First-principles data

Task: estimate the r2SCAN result for orthorhombic B1 Co3 La1 in Imma.
Answer: V/N 14.7 Å³/atom

Task: estimate the r2SCAN result for orthorhombic Bi1 Sn1 Ti6 in Amm2.
Answer: V/N 18.4 Å³/atom

Task: estimate the r2SCAN result for B2 MnRh.
Answer: V/N 14.0 Å³/atom
Experiment gives it a volume of 14.10 Å³/atom (diffraction).

Q: What does PBEsol give for monoclinic Ca1 Cu2 S3 Se1 Si1 in Cm?
A: The V/N is 20.0 Å³/atom.

Q: What does r²SCAN+U give for triclinic Np3 O9 Rb1 in P1?
A: The V/N is 17.8 Å³/atom.

Task: estimate the HISS+SOC result for triclinic ordered AgZnInTe$_{0.5}$Se$_{2.5}$ in P1.
Answer: V/N 27.0 Å³/atom

Task: estimate the PBEsol result for Nb2VNi in Ama2.
Answer: V/N 14.7 Å³/atom

Task: estimate the SCAN+rVV10 result for Cd2HgSeTe2 in P1.
Answer: V/N 32.2 Å³/atom

Q: What does r²SCAN+rVV10 give for MgAu2SiS4 in I-42m?
A: The V/N is 21.0 Å³/atom.

Q: What does HISS+SOC give for ZnInGaHfN4 in Pm?
A: The V/N is 13.3 Å³/atom.

Q: What does mBEEF give for TiCoNi2 in P4/mmm?
A: The V/N is 11.3 Å³/atom.

Task: estimate the r²SCAN+rVV10 result for monoclinic Cr$_5$Te$_8$ in C2/m.
Answer: V/N 25.3 Å³/atom

Q: What does r2SCAN give for rhombohedral C2 Ca1 Na2 O6 in R$\bar{3}$?
A: The V/N is 11.9 Å³/atom.
Experimentally, C2 Ca1 Na2 O6 (Pbca) has a volume of 12.20 Å³/atom (296 K, diffraction).

Task: estimate the r²SCAN+D3(BJ) result for monoclinic S5 Sb4 in P2$_1$.
Answer: V/N 29.3 Å³/atom

Q: What does r2SCAN give for monoclinic Nb1 P1 in P2$_1$/m?
A: The V/N is 15.4 Å³/atom.

Q: What does r²SCAN+U give for MnAlSiO5 in Pnma?
A: The V/N is 11.4 Å³/atom.

Task: estimate the r2SCAN result for YScAlIn3Te6 in C2 (C2 order with 40% unlike pairs).
Answer: V/N 31.5 Å³/atom

Q: What does r²SCAN+rVV10 give for rhombohedral Mg1 Te3 Y2 in R$\bar{3}$c?
A: The V/N is 29.2 Å³/atom.

Task: estimate the r²SCAN+rVV10 result for monoclinic Br5 Fr3 Rb2 in C2/m.
Answer: V/N 45.7 Å³/atom

Q: What does r²SCANh give for orthorhombic F2 O1 in Aea2?
A: The V/N is 15.5 Å³/atom.

Task: estimate the r2SCAN result for tetragonal I1 O3 Th1 Y1 in P4/nmm.
Answer: V/N 19.7 Å³/atom

Task: estimate the r2SCAN result for trigonal Ga2 O1 Ti6 in P$\bar{3}$m1.
Answer: V/N 14.7 Å³/atom

Q: What does r2SCAN give for tetragonal Cu1 Dy1 Sb2 in P4/nmm?
A: The V/N is 22.7 Å³/atom.

Q: What does LDA give for tetragonal K2 Sn1 Sr1 Te4 in I$\bar{4}$2m (uniaxially strained by -0.75% along [100])?
A: The V/N is 33.1 Å³/atom.